First-principles data

compound	symmetry	functional	result	experiment
YPt2Si	Pnma	r²SCAN	energy above hull 0.0 meV/atom; cohesive energy 6.28 eV/atom; states at Fermi level 0.37 per eV per atom; unenhanced Sommerfeld coefficient 3.52 mJ/(mol K²); density 12.07 g/cm³; formation energy with spin-orbit coupling -1.221 eV/atom	-
Ca$_{2}$Au$_{3}$Zn	Cm	r²SCAN	energy above hull 0.0 meV/atom; cohesive energy 3.38 eV/atom; states at Fermi level 0.41 per eV per atom; unenhanced Sommerfeld coefficient 5.76 mJ/(mol K²); density 9.39 g/cm³; formation energy with spin-orbit coupling -0.733 eV/atom	-
La$_{2}$MgAl	Fm-3m	r²SCAN	energy above hull 24 meV/atom; cohesive energy 3.56 eV/atom; states at Fermi level 0.74 per eV per atom; unenhanced Sommerfeld coefficient 6.96 mJ/(mol K²); density 4.67 g/cm³	-
PdSn with Ni on 6 of 12 Pd sites	-	r²SCAN	volume change on forming from the elements -9.85 %; heat of formation -0.3769 eV/atom; energy above competing phases 0.0470 eV/atom	-
CaZnF$_{4}$	I4$_{1}$/a	r2SCAN, harmonic	vibrational entropy at 298 K by r2SCAN 153.6 J/(mol K); highest phonon at Γ without the LO shift by r2SCAN 481 cm⁻¹; most imaginary phonon (negative, or 0 if there is none) by r2SCAN 0 cm⁻¹; lowest optical phonon at Γ (negative if imaginary) by r2SCAN 79 cm⁻¹; mean phonon frequency by r2SCAN 256 cm⁻¹; zero-point energy by r2SCAN 47.5 meV per atom	highest zone-centre phonon 474 cm⁻¹ (scheelite, single crystal, 300 K, Raman scattering)
SrCo$_{2}$Al$_{3}$	Cmcm	r²SCAN	energy above hull 121 meV/atom; cohesive energy 3.99 eV/atom; states at Fermi level 0.55 per eV per atom; unenhanced Sommerfeld coefficient 7.86 mJ/(mol K²); density 4.54 g/cm³	-
Ta$_{2}$PdPt$_{6}$	C2/m	r²SCAN	energy above hull 70 meV/atom; cohesive energy 6.63 eV/atom; states at Fermi level 0.47 per eV per atom; unenhanced Sommerfeld coefficient 9.90 mJ/(mol K²); density 19.4 g/cm³; formation energy with spin-orbit coupling -0.608 eV/atom	-
VAuGa	C2/m	r²SCAN	energy above hull 0.0 meV/atom; cohesive energy 3.90 eV/atom; states at Fermi level 0.32 per eV per atom; unenhanced Sommerfeld coefficient 2.25 mJ/(mol K²); density 11.21 g/cm³; formation energy with spin-orbit coupling -0.273 eV/atom	-
La$_{2}$RuAuC	P4/mmm	r²SCAN	energy above hull 27 meV/atom; cohesive energy 5.56 eV/atom; states at Fermi level 0.47 per eV per atom; unenhanced Sommerfeld coefficient 5.50 mJ/(mol K²); density 8.80 g/cm³; formation energy with spin-orbit coupling -0.525 eV/atom	-
AsSe$_{2}$	C2	r2SCAN+rVV10	vibrational entropy (50 K) 21.6 J/(mol K); vibrational entropy (100 K) 50.4 J/(mol K); vibrational entropy (200 K) 92.7 J/(mol K); vibrational entropy (298 K) 120.3 J/(mol K); vibrational entropy (600 K) 171.3 J/(mol K); vibrational entropy (1000 K) 209.4 J/(mol K)	-
Hf$_{4}$VFe$_{5}$	P4/mmm	r²SCAN	energy above hull 110 meV/atom; cohesive energy 5.43 eV/atom; states at Fermi level 0.50 per eV per atom; unenhanced Sommerfeld coefficient 11.7 mJ/(mol K²); density 11.48 g/cm³; formation energy with spin-orbit coupling -0.101 eV/atom	-
PtAu$_{2}$Sn$_{3}$	R-3c	r²SCAN	energy above hull 19 meV/atom; cohesive energy 3.99 eV/atom; states at Fermi level 0.34 per eV per atom; unenhanced Sommerfeld coefficient 4.80 mJ/(mol K²); density 11.96 g/cm³; formation energy with spin-orbit coupling -0.268 eV/atom	-
Ta$_{2}$IrSi$_{2}$	C2/m	r²SCAN	energy above hull 121 meV/atom; cohesive energy 7.11 eV/atom; states at Fermi level 0.29 per eV per atom; unenhanced Sommerfeld coefficient 3.45 mJ/(mol K²); density 13.45 g/cm³; formation energy with spin-orbit coupling -0.630 eV/atom	-
Sc3Cu2Al4	C2/m	r²SCAN	energy above hull 54 meV/atom; cohesive energy 4.26 eV/atom; states at Fermi level 0.63 per eV per atom; unenhanced Sommerfeld coefficient 13.32 mJ/(mol K²); density 3.93 g/cm³	-
MnSiGe	Fmm2	PBEsol+DMFT	electronic heat capacity coefficient γ 35.58 mJ/(mol K²)	-
BeCu$_{2}$GeS$_{4}$	I-42m	GGA-PBEsol	lowest optical phonon at the zone centre (negative if imaginary) 98.86 cm⁻¹; mean linear thermal expansion coefficient at 300 K 7.788 10⁻⁶/K; mean Grüneisen parameter at 300 K 0.995; heat capacity at constant pressure at 300 K 173.28 J/(mol K); entropy at 298.15 K 208.96 J/(mol K)	-
Ni2HfGa	Fm-3m	r²SCAN	heat capacity at constant pressure at 300 K 99.6 J/(mol K); specific heat at 300 K 0.273 J/(g K); electrons part of heat capacity 2.0 J/(mol K)	-
AlCoNi2C	P4/mmm	PBEsol+DMFT	electronic heat capacity coefficient γ 21.155 mJ/(mol K²)	-
La$_{3}$Pd$_{5}$	P-62m	r²SCAN	energy above hull 6 meV/atom; cohesive energy 4.91 eV/atom; states at Fermi level 0.39 per eV per atom; unenhanced Sommerfeld coefficient 7.44 mJ/(mol K²); density 8.76 g/cm³	-
HfTaWB$_{2}$	P4/mbm	r2SCAN, harmonic	ratio of the lowest phonon gap's upper edge to its lower by r2SCAN (1 if there is no gap) 2.22; zero-point energy by r2SCAN 58.6 meV per atom; vibrational entropy at 298 K by r2SCAN 110.5 J/(mol K)	-
Nb$_{5}$In	Cmmm	r²SCAN	energy above hull 8 meV/atom; cohesive energy 5.81 eV/atom; states at Fermi level 0.78 per eV per atom; unenhanced Sommerfeld coefficient 10.98 mJ/(mol K²); density 8.67 g/cm³	-
fluorite CaF$_{2}$	-	r²SCAN	mean linear thermal expansion coefficient at 300 K 16.17 10⁻⁶/K; mean Grüneisen parameter at 300 K 1.654; heat capacity at constant pressure at 300 K 66.54 J/(mol K); entropy at 298.15 K 66.12 J/(mol K)	linear thermal expansion coefficient 19 10⁻⁶/K (293 K), Grüneisen parameter 1.83, heat capacity 67.03 J/(mol K), standard entropy 68.87 J/(mol K) (fluorite, 298.15 K)
Sc2RhIr	P4/mmm	r²SCAN	energy above hull 11 meV/atom; cohesive energy 6.26 eV/atom; states at Fermi level 0.25 per eV per atom; unenhanced Sommerfeld coefficient 2.36 mJ/(mol K²); density 9.66 g/cm³; formation energy with spin-orbit coupling -1.091 eV/atom	-
ErCrO4	I41/a	r2SCAN+U	isochoric heat capacity (50 K) 16.8 J/(mol K); isochoric heat capacity (100 K) 47.4 J/(mol K); isochoric heat capacity (200 K) 88.8 J/(mol K); isochoric heat capacity (298 K) 111.0 J/(mol K); isochoric heat capacity (600 K) 136.8 J/(mol K); isochoric heat capacity (1000 K) 144.6 J/(mol K)	-
Sc$_{3}$MgFe$_{2}$	P4/mmm	r²SCAN	energy above hull 102 meV/atom; cohesive energy 3.85 eV/atom; states at Fermi level 0.57 per eV per atom; unenhanced Sommerfeld coefficient 8.10 mJ/(mol K²); density 3.89 g/cm³	-
VNi$_{4}$Pd	F-43m	r²SCAN	energy above hull 75 meV/atom; cohesive energy 4.65 eV/atom; states at Fermi level 0.57 per eV per atom; unenhanced Sommerfeld coefficient 8.10 mJ/(mol K²); density 9.32 g/cm³	-
Sr$_{6}$Al$_{2}$Sn	Immm	r²SCAN	energy above hull 82 meV/atom; cohesive energy 2.64 eV/atom; states at Fermi level 0.50 per eV per atom; unenhanced Sommerfeld coefficient 10.71 mJ/(mol K²); density 3.28 g/cm³; formation energy with spin-orbit coupling -0.286 eV/atom	-
Mg7Ga3	C2/m	r²SCAN	energy above hull 42 meV/atom; cohesive energy 2.15 eV/atom; states at Fermi level 0.35 per eV per atom; unenhanced Sommerfeld coefficient 8.3 mJ/(mol K²); density 3.15 g/cm³	-
LuMn2	Cmcm	r²SCAN	energy above hull 15 meV/atom; cohesive energy 3.70 eV/atom; states at Fermi level 0.72 per eV per atom; unenhanced Sommerfeld coefficient 5.13 mJ/(mol K²); density 8.63 g/cm³	-
Mn$_{2}$Al$_{5}$	C2/m	r²SCAN	energy above hull 38 meV/atom; cohesive energy 3.69 eV/atom; states at Fermi level 0.38 per eV per atom; unenhanced Sommerfeld coefficient 6.23 mJ/(mol K²); density 3.99 g/cm³	-
ordered Hf$_{0.25}$Zr$_{0.75}$Bi	Pmmn	r2SCAN+rVV10	energy above hull 60 meV/atom; cohesive energy 4.75 eV/atom; states at Fermi level 0.55 per eV per atom; unenhanced Sommerfeld coefficient 2.62 mJ/(mol K²); density 10.58 g/cm³; formation energy with spin-orbit coupling -0.381 eV/atom	-
Zr$_{4}$GaPN$_{2}$	P-6m2	r²SCAN	energy above hull 99 meV/atom; cohesive energy 6.27 eV/atom; states at Fermi level 0.30 per eV per atom; unenhanced Sommerfeld coefficient 5.68 mJ/(mol K²); density 6.53 g/cm³	-